Simulation summary

Cu4Ag2Au5 in C2/m by DFT-r2SCAN → interband imaginary permittivity ε″ at 0.5 eV 79, interband imaginary permittivity ε″ at 0.75 eV 24, interband imaginary permittivity ε″ at 1 eV 9.1, interband imaginary permittivity ε″ at 1.25 eV 4.4, interband imaginary permittivity ε″ at 1.5 eV 2.6, interband imaginary permittivity ε″ at 2 eV 5.3
Cd<sub>6</sub>TiO<sub>8</sub> in No. 225 by r2SCAN shifted to the HSE06 gap → refractive index extrapolated to infinite wavelength 2.19, ε<sub>inf</sub> 4.79, real refractive index (589 nm) 2.31, direct optical absorption onset E<sub>onset</sub> at 1 μm⁻¹ 2.76 eV, calculated absorption onset relative to the band gap 1.09 eV, direct optical absorption onset E<sub>onset</sub> at 10 μm⁻¹ 3.72 eV
Ta2NiB2 in Immm by DFT-r2SCAN → EFG tensor eigenvalue V<sub>zz</sub> for Ta 3.68 ×10²¹ V/m², EFG asymmetry parameter η at the Ta site 0.83, absolute value of eQV_zz/h at the tantalum nucleus 282 MHz, frequency of the uppermost Ta NQR line 56.1 MHz, EFG tensor eigenvalue V<sub>zz</sub> for Ni 3.63 ×10²¹ V/m², EFG asymmetry parameter η at the Ni site 0.70
Rh4PtGa5 in P4/mmm by DFT-r2SCAN → N(E<sub>F</sub>) with SOC 0.34 per eV per atom
MnSnGeO6 in P42nm by r2SCAN+U and HSE06 (remark: signs depend on the cell's orientation) → piezoelectric charge coefficient d15 0.8 pC/N, piezoelectric charge coefficient d31 0.1 pC/N, piezoelectric charge coefficient d33 0.0 pC/N
La<sub>2</sub>AcSb<sub>3</sub> in No. 71 by DFT-HSE06 → calculated electronic band gap E<sub>g</sub> with SOC included 0.00 eV
Y<sub>2</sub>Ti<sub>2</sub>O<sub>5</sub>S<sub>2</sub> in No. 139 by DFT-r2SCAN → E(VB) − E(VB−1) 0.00 eV
YAuAl in No. 62 by DFT-r2SCAN → elastic stiffness constant C<sub>11</sub> 166 GPa, elastic stiffness constant C<sub>12</sub> 58.6 GPa, elastic stiffness constant C<sub>13</sub> 67.4 GPa, elastic stiffness constant C<sub>22</sub> 175 GPa, elastic stiffness constant C<sub>23</sub> 81.3 GPa, elastic stiffness constant C<sub>33</sub> 157 GPa
V<sub>0.722</sub>Cr<sub>0.278</sub>Si<sub>2</sub> in No. 180, random alloy by DFT-r2SCAN → mixing energy 9.2 meV atom⁻¹, symmetric Margules parameter W 0.138 eV per shared site, net spin moment m<sub>s</sub> 0.04 μB/atom, ρ<sub>calc</sub> 4.85 g/cc, (V − V<sub>Vegard</sub>)/V<sub>Vegard</sub> 0.2 %
chalcopyrite CdSiAs<sub>2</sub>, O<sub>As</sub>, in the growth regime where the defect forms most readily by r2SCAN with HSE06 band edges → formation energy (E<sub>F</sub> = E<sub>g</sub>/2) 2.28 eV
FeCo<sub>2</sub>Pt<sub>5</sub>Ni<sub>2</sub> in No. 10, (110) slab, slab thickness = 4.6 Å by DFT-PBEsol → mean nearest-neighbour distance 2.444 Å, z<sub>max</sub> − z<sub>min</sub> of the slab's atomic positions 3.979 Å, minimum atomic pair distance r<sub>min</sub> 2.349 Å
KLuPo<sub>2</sub> in No. 194 by r2SCAN+rVV10 → DOS effective mass m<sub>d</sub>* of the conduction band 1.4 m₀, effective density of states at the conduction band edge at 300 K 4e+19 per cm³, gap to the next-higher conduction band 0.14 eV, m<sub>h</sub>* 0.48 m₀, valence-band density-of-states effective mass 1.2 m₀, VB effective density of states at 300 K 3.3e+19 per cm³
CaPbF<sub>6</sub> in No. 148 by SevenNet-l3i5 (machine-learned potential) → enthalpy of formation -2.61 eV per atom
Ca<sub>5</sub>CuV<sub>3</sub>O<sub>13</sub> in No. 176 by DFT-r2SCAN → atomic volume 13.4 A^3/atom
GaMo<sub>4</sub>Te<sub>4</sub>Se<sub>4</sub> in No. 216 by r2SCAN shifted to the HSE06 gap → refractive index extrapolated to infinite wavelength 3.51, ε<sub>inf</sub> 12.3, real refractive index (589 nm) 3.84, direct optical absorption onset E<sub>onset</sub> at 1 μm⁻¹ 1.15 eV, calculated absorption onset relative to the band gap 0.22 eV, direct optical absorption onset E<sub>onset</sub> at 10 μm⁻¹ 1.97 eV
Rb<sub>2</sub>SiTeSe<sub>2</sub> in No. 12 by r2SCAN+rVV10 → electron effective mass 0.88 m₀
PbBiO<sub>2</sub>At in No. 107 by DFT-r2SCAN → energy above the hull (EAH) 0.0 meV atom⁻¹, ρ<sub>calc</sub> 9.32 g/cc, ΔE<sub>f</sub> with SOC -0.955 eV per atom
BaCoTeO<sub>6</sub> in No. 149 by PBEsol+DMFT at 600 K with no U on the anions, paramagnetic, from the conductivity under 0.5 eV (remark: as a metal, which may be false) → DMFT plasma energy from the partial conductivity sum rule with a cutoff of 0.5 eV 0.56 eV
PbBiO<sub>2</sub>Cl in No. 63 by DFT-r2SCAN → calculated direct band gap with SOC 2.41 eV [experiment: optical gap = 2.45 eV (at an unstated temperature, by diffuse reflectance, on a powder)]
Ba<sub>3</sub>CdTa<sub>2</sub>O<sub>9</sub> in No. 164, temperature: 300, mass of: Cd, mass: 24.3 by Boltzmann equation in r2SCAN, with Cd's mass set to 24.3 → relative coherence contribution to the lattice thermal conductivity at 300 K (BTE, r2SCAN, one element's mass changed) 24.00 %, 4-phonon to total scattering rate ratio τ<sub>4ph</sub>⁻¹/τ<sub>tot</sub>⁻¹ for heat-carrying modes with one element's mass rescaled (phonon BTE, r2SCAN, 300 K) 20.0 %, mean free path above which phonons carry half of the heat at 300 K (Boltzmann transport equation, r²SCAN, altered mass for one element) 2.8 nm, κ<sub>L</sub> along a at 300 K (BTE, r2SCAN, one element's mass modified) 2.56 W m-1 K-1, b-axis lattice thermal conductivity at 300 K (BTE, r2SCAN) with the atomic mass of one element changed 2.56 W m-1 K-1, κ<sub>ph</sub> ∥ c (300 K, phonon BTE, DFT-r2SCAN, modified mass for one element) 1.62 W m-1 K-1
Ca<sub>2</sub>MnO<sub>4</sub> in No. 142 by r2SCAN+U → atomic volume 11.5 A^3/atom
BaAgBiCl<sub>6</sub> in No. 163 by r2SCAN+rVV10 → EFG tensor eigenvalue V<sub>zz</sub> for Bi 4.44 ×10²¹ V/m², EFG asymmetry parameter η at the Bi site 0.00, absolute value of eQV_zz/h at the bismuth nucleus 45.3 MHz, frequency of the uppermost Bi NQR line 7.55 MHz, EFG tensor eigenvalue V<sub>zz</sub> for Cl 10.5 ×10²¹ V/m², EFG asymmetry parameter η at the Cl site 0.53
orthorhombic perovskite YCoO<sub>3</sub> by r2SCAN+U → m<sub>e</sub>* along c 0.93 m₀, electron mass parallel to the a-axis 0.95 m₀, conduction-band effective mass along b 10 m₀
ordered AlP<sub>0.5</sub>As<sub>0.5</sub> in No. 31, under uniaxial strain of +2.4% in the [010] direction, other dimensions fixed by GW (G₀W₀@HSE06) → calculated minimum direct band gap 2.549 eV
Na<sub>2</sub>CoGeO<sub>4</sub> in No. 31, T = 300 K by r2SCAN+U → median group velocity of heat-carrying phonons along the direction of highest thermal conductivity 2.6 km s⁻¹, median lifetime of the phonons responsible for heat conduction along the easiest heat-flow direction 13 ps
TaVO<sub>5</sub> in No. 26 by DSH → calculated largest eigenvalue gap in the neighborhood of the Fermi level 4.002 eV, calculated energy separation between the highest filled and lowest empty states 4.002 eV
CdCl2-type NiCl<sub>2</sub>, r2SCAN+D3 geometry by DFT-HSE06 (remark: on the structure from r²SCAN+D3) → ε<sub>inf</sub> 3.59
Hf<sub>2</sub>Nb<sub>2</sub>Si<sub>3</sub> in No. 12 by DFT-r2SCAN → enthalpy of formation -0.46 eV per atom
Sr2ZnTe2F2 in P-4m2, holes by r2SCAN + SOC → S (300 K, doping 1e+18 cm⁻³) 520 uV/K, S (300 K, doping 1e+19 cm⁻³) 324 uV/K, S (300 K, doping 1e+20 cm⁻³) 149 uV/K, S (300 K, doping 1e+21 cm⁻³) 104 uV/K
AgInSeS in I212121 by r2SCAN+rVV10 → EFG tensor eigenvalue V<sub>zz</sub> for Se -15.7 ×10²¹ V/m², EFG asymmetry parameter η at the Se site 0.75, EFG tensor eigenvalue V<sub>zz</sub> for S -7.47 ×10²¹ V/m², EFG asymmetry parameter η at the S site 0.64, absolute value of eQV_zz/h at the sulfur nucleus 12.5 MHz, frequency of the uppermost S NQR line 6.68 MHz
ZrS<sub>2</sub> in No. 186, Zr<sub>i</sub>, in the growth regime where the defect forms most readily by r2SCAN+rVV10 with HSE06 band edges (remark: further charges may be stable) → formation energy (E<sub>F</sub> = E<sub>g</sub>/2) -2.67 eV
ZrP in No. 160 by OFR2 → density of states within about 0.4 eV of the Fermi energy 0.288 states/eV per atom